Formula  Symmetry  System  Method  Remark  Result  observed
gadolinium niobate (GdNbO4)  C2/c  -  DFT-r2SCAN  -  static-lattice bulk modulus 140 GPa; Cp(300 K) 117.0 J/(mol K); mass-specific heat capacity at 300 K 0.373 J g⁻¹ K⁻¹  bulk modulus = 164 GPa (powder, high-pressure X-ray diffraction)
CuYO3  Pbcm  -  DFT-r2SCAN  -  CV at 50 K 11.5 J/(mol K); CV at 100 K 37.0 J/(mol K); CV at 200 K 75.0 J/(mol K); CV at 298 K 95.5 J/(mol K); CV at 600 K 115.5 J/(mol K); CV at 1000 K 121.5 J/(mol K)  -
Ti2NbAl2  P21/m  -  PET-OMat, harmonic, on a structure that the potential relaxed and DFT didn't  -  MLIP ratio of the top to the bottom of the first phonon gap (1 if gapless) 1; ZPE (MLIP) 40.6 meV/atom; S_vib (298 K, MLIP) 134.0 J/(mol K)  -
FeWB  Pnma  -  DFT-r2SCAN  -  entropy of lattice vibrations at 50 K 3.0 J/(mol K); entropy of lattice vibrations at 100 K 15.3 J/(mol K); entropy of lattice vibrations at 200 K 42.0 J/(mol K); entropy of lattice vibrations at 298 K 63.9 J/(mol K); entropy of lattice vibrations at 600 K 110.1 J/(mol K); entropy of lattice vibrations at 1000 K 147.0 J/(mol K)  -
Ba3(BO3)P  P63/mmc  -  DFT-r2SCAN  -  entropy of lattice vibrations at 50 K 32.8 J/(mol K); entropy of lattice vibrations at 100 K 89.6 J/(mol K); entropy of lattice vibrations at 200 K 176.0 J/(mol K); entropy of lattice vibrations at 298 K 236.8 J/(mol K); entropy of lattice vibrations at 600 K 356.8 J/(mol K); entropy of lattice vibrations at 1000 K 452.8 J/(mol K)  -
Co4NiPt3  Cm  -  PBEsol+DMFT  -  electronic specific-heat coefficient γ 136.08 mJ/(mol K²)  -
orthorhombic CDA (CsH2AsO4)  -  -  DFT-r2SCAN  -  CV at 50 K 43.2 J/(mol K); CV at 100 K 69.6 J/(mol K); CV at 200 K 100.8 J/(mol K); CV at 298 K 121.6 J/(mol K); CV at 600 K 157.6 J/(mol K); CV at 1000 K 177.6 J/(mol K)  -
La2SiTe  P63/mmc  -  r²SCAN+rVV10  -  energy above hull (E_hull) 64 meV/atom; energy of cohesion 5.27 eV/atom; density of states at the Fermi level 0.07 per eV per atom; bare electronic specific heat coefficient γ 0.68 mJ/(mol K²); calculated density 5.47 g cm⁻³; DFT+SOC formation energy -1.323 eV/atom  -
GaAu5Mg  P4/mmm  -  DFT-r2SCAN  -  energy above hull (E_hull) 61 meV/atom; energy of cohesion 3.34 eV/atom; density of states at the Fermi level 0.32 per eV per atom; bare electronic specific heat coefficient γ 5.32 mJ/(mol K²); calculated density 14.19 g cm⁻³; DFT+SOC formation energy -0.248 eV/atom  -
aeschynite-type WCrYO6  -  -  r²SCAN+U  -  entropy of lattice vibrations at 50 K 6.3 J/(mol K); entropy of lattice vibrations at 100 K 29.7 J/(mol K); entropy of lattice vibrations at 200 K 92.7 J/(mol K); entropy of lattice vibrations at 298 K 151.2 J/(mol K); entropy of lattice vibrations at 600 K 282.6 J/(mol K); entropy of lattice vibrations at 1000 K 391.5 J/(mol K)  -
Ru2WTa2  I4mm  -  PBEsol+DMFT  -  electronic specific-heat coefficient γ 19.830 mJ/(mol K²)  -
WCa3N3  Cmcm  -  DFT-r2SCAN  -  energy above hull (E_hull) 22 meV/atom; energy of cohesion 5.17 eV/atom; density of states at the Fermi level 0.34 per eV per atom; bare electronic specific heat coefficient γ 5.67 mJ/(mol K²); calculated density 4.97 g cm⁻³; DFT+SOC formation energy -1.079 eV/atom  -
amorphous Sb16Te64Se20  -  -  r²SCAN+rVV10  a learned potential made the glass  vibrational entropy S_vib at 300 K 6.01 k_B per atom; zero-point vibrational energy 17.5 meV/atom  -
Mn3NbTa2  P4/mmm  -  DFT-r2SCAN  -  energy above hull (E_hull) 17 meV/atom; energy of cohesion 5.42 eV/atom; density of states at the Fermi level 0.25 per eV per atom; bare electronic specific heat coefficient γ 3.48 mJ/(mol K²); calculated density 12.12 g cm⁻³; DFT+SOC formation energy -0.089 eV/atom  -
GaAuZn2Te4  I-42m  -  r²SCAN+rVV10  -  CV at 50 K 90.4 J/(mol K); CV at 100 K 151.2 J/(mol K); CV at 200 K 184.8 J/(mol K); CV at 298 K 192.8 J/(mol K); CV at 600 K 197.6 J/(mol K); CV at 1000 K 199.2 J/(mol K)  -
In4Ni3  C2/m  (001)-oriented surface, 4.9 Å film  PBEsol+DMFT  -  electronic specific-heat coefficient γ 13.713 mJ/(mol K²)  -